{"compound": "AgAu", "space_group": "P4/mmm", "method": "PBE", "cell volume per atom [Å³/atom]": 17.7}
{"compound": "Cs2CuAs", "space_group": "Cmcm", "method": "r2SCAN", "density ρ [g/cc]": 4.80, "signed distance to the hull of all other phases (positive above) [meV atom⁻¹]": -27, "cohesive energy (E_coh) [eV atom⁻¹]": 2.46}
{"compound": "Cd8S3Te5", "space_group": "P3m1", "system": "+2% uniaxial strain along [0001], other dimensions held", "method": "PET-OMat-S (machine-learned potential)", "E(ε) − E(0) [meV atom⁻¹]": 2.687, "uniaxial stress (+ tensile, − compressive) [GPa]": 1.318}
{"compound": "NaNiGe", "space_group": "P4/nmm", "system": "wavelength: 633, thickness: 10", "method": "r2SCAN", "smallest principal plasma frequency ħω_p [eV]": 0.76, "R at 633 nm [%]": 57, "plasmonic figure of merit −ε′/ε″ at 633 nm": 0.52, "lightness L*": 74, "a* value": 6, "CIELAB b*": 16}
{"compound": "MnPtGa4", "space_group": "P42/mmc", "method": "r2SCAN", "density ρ [g/cc]": 8.62, "signed distance to the hull of all other phases (positive above) [meV atom⁻¹]": 101, "cohesive energy (E_coh) [eV atom⁻¹]": 3.68, "DOS(E_F) [per eV per atom]": 0.38}
{"compound": "cubic BAs", "space_group": "F-43m", "method": "PBE+D2", "calculated E_gap [eV]": 1.20, "experiment": "band gap 1.82 eV (cubic (zinc blende), single crystal, 300 K, UV-visible absorption)"}
{"compound": "CeThN3H", "space_group": "P3m1", "method": "HSE06", "calculated E_gap [eV]": 2.22}
{"compound": "Ta2Co5B2P", "space_group": "P4/mbm", "method": "r2SCAN", "maximum local magnetic moment [μ_B]": 1.14, "volume magnetization μ_0M [T]": 0.65, "magnitude of the spin polarization at the Fermi level [%]": 71, "energy of the lowest non-ferromagnetic order relative to the ferromagnetic state [meV per magnetic atom]": 26}
{"compound": "LuBi2O4Cl", "space_group": "P4/mmm", "method": "HSE06@PBE", "calculated E_gap [eV]": 2.44}
{"compound": "ZrVO3(PO4)", "space_group": "P-1", "method": "r2SCAN", "magnetic moment per atom [μB/atom]": 0.00}
{"compound": "Rb2CaH4", "space_group": "I4/mmm", "method": "r2SCAN", "heat of formation [eV atom⁻¹]": -0.43}
{"compound": "ZrSnTe", "space_group": "P4/nmm", "method": "rev-vdW-DF2", "cell volume per atom [Å³/atom]": 24.3}